{"compound": "TlScCdF6", "space_group": "P312", "method": "PBEsol", "bulk modulus [GPa]": 31}
{"compound": "PtPdMnO6", "space_group": "P-31c", "method": "r²SCAN", "bulk modulus [GPa]": 226}
{"compound": "Fe3Tl2CsO6", "space_group": "P321", "method": "r2SCAN+rVV10", "bulk modulus [GPa]": 65}
{"compound": "Bi2InSe4Cl", "space_group": "C2/m", "method": "PBEsol", "bulk modulus [GPa]": 42}
{"compound": "NaAu(CN3S2)2·3H2O", "space_group": "P-1", "method": "r2SCAN+rVV10", "bulk modulus [GPa]": 19}
{"compound": "PdCuF4", "space_group": "Pc", "method": "r²SCAN", "bulk modulus [GPa]": 83}
{"compound": "Cr2CaO4", "space_group": "Pmmn", "method": "r2SCAN+U", "bulk modulus [GPa]": 142, "expt.": "Cr2CaO4 (Pnma): bulk modulus = 183 GPa (295 K, synchrotron X-ray diffraction to 16.2 GPa)"}
{"compound": "CaLaIr2", "space_group": "Fm-3m", "method": "SevenNet-0 (machine-learned potential)", "remark": "doubtful: the cell is unstable against strain in DFT", "bulk modulus [GPa]": 95}
{"compound": "MgPt5Zn4", "space_group": "P4/mmm", "method": "r²SCAN", "bulk modulus [GPa]": 184}
{"compound": "CaLa2Zn2", "space_group": "P4/mbm", "method": "r²SCAN", "bulk modulus [GPa]": 37}
{"compound": "KRbZnSe2", "space_group": "Ima2", "method": "N12", "bulk modulus [GPa]": 20}
{"compound": "CaTiIrAl", "space_group": "F-43m", "method": "B1WC", "bulk modulus [GPa]": 139}
{"compound": "Al3GaSb3As", "space_group": "Pmm2", "method": "PET-MAD-S 1.6 (machine-learned potential)", "bulk modulus [GPa]": 54}
{"compound": "BaSc2P4O14", "space_group": "P-1", "method": "r²SCAN", "bulk modulus [GPa]": 47}
{"compound": "SrI2·H2O", "space_group": "Pnma", "method": "r²SCAN", "bulk modulus [GPa]": 14}
{"compound": "Zn2CuBa", "space_group": "Cmcm", "method": "r²SCAN", "bulk modulus [GPa]": 46}
{"compound": "In4CdSb4S", "space_group": "R3m", "method": "r2SCAN+rVV10", "bulk modulus [GPa]": 47}
{"compound": "Ba3InSn8", "space_group": "P3m1", "method": "r²SCAN", "bulk modulus [GPa]": 23}
{"compound": "AuPdMn", "space_group": "Cm", "method": "r²SCAN", "bulk modulus [GPa]": 142}
{"compound": "ZnBeSi2P4", "space_group": "I-4", "method": "r²SCAN", "bulk modulus [GPa]": 97}
{"compound": "In5CuS8", "space_group": "P-42m", "method": "r²SCAN", "bulk modulus [GPa]": 36}
{"compound": "Sn4Pt3Ir", "space_group": "P-3m1", "method": "r²SCAN", "bulk modulus [GPa]": 151}
{"compound": "MnCaSe2", "space_group": "P-4m2", "method": "r²SCAN", "bulk modulus [GPa]": 42}
{"compound": "W2CrO6", "space_group": "P3", "method": "r2SCAN+U", "bulk modulus [GPa]": 244}